First-principles data

DFT-LDA run on Cr4 Mo5(211) [I4/mmm, No. 139], non-spin-polarized finished: surface energy γ = 3.37 J/m2
vdW-DF-C09 run on S3 Se1 Sn2 [C2/m, No. 12] finished: computed minimum direct energy gap = 0.805 eV
r2SCAN+U+rVV10 run on Mn2WO7 [P21/c] finished: maximum on-site magnetic moment = 2.57 μB, spontaneous magnetization = 0.00 T, ferromagnetic stabilization energy relative to the lowest competing magnetic order = -10 meV per magnetic atom
DFT (PBEsol) run on As1 La2 N1 [P4/mmm, No. 123], uniaxial [110] strain of +1.2% finished: V/N = 24.0 Å^3/atom
r2SCAN meta-GGA run on beta-Li3PO4 [Pmn21] (remark: without LO-TO splitting) finished: top zone-centre optical mode = 1055 1/cm [expt.: highest zone-centre phonon = 1093 cm⁻¹ (powder, infrared absorption)]
r2SCAN meta-GGA run on FeRhMnAl [I4mm, No. 107], random solid solution finished: enthalpy of mixing = 45.0 meV/atom, regular-solution interaction parameter = 0.360 eV per shared site, net spin magnetic moment per atom = 0.00 μ_B/atom, mass per unit volume = 7.56 g/cm³, excess volume relative to Vegard's law = -0.6 %
r2SCAN meta-GGA run on Co1 Rh1 Sn1 Zr1 [F-43m, No. 216] finished: spontaneous magnetization = 0.35 T, spin polarization at EF = 100 %
r2SCAN meta-GGA run on Hf1 Ti1 [Cmcm, No. 63] finished: bulk modulus K = 109 GPa
r2SCAN meta-GGA run on La1 O3 [Cmcm, No. 63] finished: La-site Vzz = 8.96 ×10²¹ V/m², asymmetry parameter of the electric field gradient at La = 0.80, La quadrupolar coupling magnitude = 44.6 MHz, highest zero-field quadrupole resonance frequency of the La nuclei = 8.90 MHz
r2SCAN with spin–orbit coupling run on Ba4HfTi3O12 [I4mm], holes finished: thermoelectric power at 900 K and a carrier density of 1e+18 cm⁻³ = 792 μV K⁻¹, thermoelectric power at 900 K and a carrier density of 1e+19 cm⁻³ = 594 μV K⁻¹, thermoelectric power at 900 K and a carrier density of 1e+20 cm⁻³ = 397 μV K⁻¹, thermoelectric power at 900 K and a carrier density of 1e+21 cm⁻³ = 208 μV K⁻¹
HSE06 hybrid DFT run on C40 VSi2 [P6_222, No. 180], (11-20)-plane biaxial strain: -1% finished: lowest Γ-point phonon frequency excluding acoustic modes (imaginary reported as negative) = 166.5 1/cm
r2SCAN meta-GGA run on Ge2 Ta1 Ti1 V2 [P4mm, No. 99] finished: shortest V–V bond length = 2.53 Å, shortest V–Ge bond length = 2.57 Å, shortest Ta–Ge bond length = 2.63 Å, shortest Ti–Ge bond length = 2.63 Å
r2SCAN meta-GGA run on Nb1 O5 V1(102) [P4/nmm, No. 129], terminated by O (out of VO3), with O, a half layer of O, Nb, VO3, O, VO2 (out of VO3) and Nb beneath finished: computed electronic band gap of the surface = 2.10 eV
r2SCAN, against HSE06's band edges run on Cu2 In2 S3 Te1 [C2, No. 5], H in an interstitial position finished: donor energy level below the bottom of the conduction band = 0.12 eV, deepest defect level measured from the nearest band edge = 0.12 eV, acceptor energy level EA measured from the top of the valence band = 0.92 eV, formation energy of H_i⁺ at the VBM = 0.83 eV
r2SCAN meta-GGA run on Au1 C1 Hf2 Ti1 [P4/mmm, No. 123] finished: resistivity–mean free path product along the worst axis = 27.3 ×10⁻¹⁶ Ω m²
r2SCAN+U run on Cs2KU2Si4O14 [P2/m] finished: per-atom electron population of the occupied U(5f) states = 2.6, normalized first moment of the occupied U 5f projected density of states about the VBM = -1.91 eV, per-atom electron population of the occupied Si(3p) states = 0.9, normalized first moment of the occupied Si 3p projected density of states about the VBM = -6.71 eV, per-atom electron population of the occupied O(2p) states = 5.0, normalized first moment of the occupied O 2p projected density of states about the VBM = -4.64 eV
r2SCAN meta-GGA run on As1 Li1 N1 Pa1 [P4/nmm, No. 129] finished: in-plane (ab) hole effective mass = 0.26 mₑ, hole mass parallel to the c-axis = 0.60 mₑ
HSE06 with spin–orbit coupling run on As2 Ba3 O8 [R-3m, No. 166], positive charge carriers (holes) finished: thermoelectric power at 300 K and a carrier density of 1e+18 cm⁻³ = 703 μV K⁻¹, thermoelectric power at 300 K and a carrier density of 1e+19 cm⁻³ = 505 μV K⁻¹, thermoelectric power at 300 K and a carrier density of 1e+20 cm⁻³ = 311 μV K⁻¹, thermoelectric power at 300 K and a carrier density of 1e+21 cm⁻³ = 141 μV K⁻¹
r2SCAN+rVV10 with HSE06 band edges run on trigonal Ta2C (0001)/trigonal MgO2H2 (0001) interface, lattice match 2 (remark: this method failed a lab check: a barrier's change between two metals on one substrate) finished: n-type Schottky barrier height = 2.68 eV, p-type Schottky barrier height = 3.87 eV
r2SCAN+rVV10 run on Ba1 Ga1 Pd1 Sr1 [R3m, No. 160] finished: spontaneous magnetization = 0.015 T, spin polarization at EF = -26 %
r2SCAN meta-GGA run on Ag1 Pt1 Sr4 [C2/c, No. 15] finished: Ag-site Vzz = -1.99 ×10²¹ V/m², asymmetry parameter of the electric field gradient at Ag = 0.81
r2SCAN meta-GGA run on half-Heusler TiIrAs(100) finished: surface energy γ = 2.16 J/m2
r2SCAN with spin–orbit coupling run on Co4NiRhIr2 [P4/mmm] finished: μ_orb of Co (spins ∥ c) = 0.086 μB, orbital magnetic moment of cobalt with spins along the a axis = 0.093 μB
DFT (PBEsol) run on L10 PtFe (remark: not the ground state) finished: V/N = 13.3 Å^3/atom [expt.: volume = 13.80 Å³/atom (diffraction)]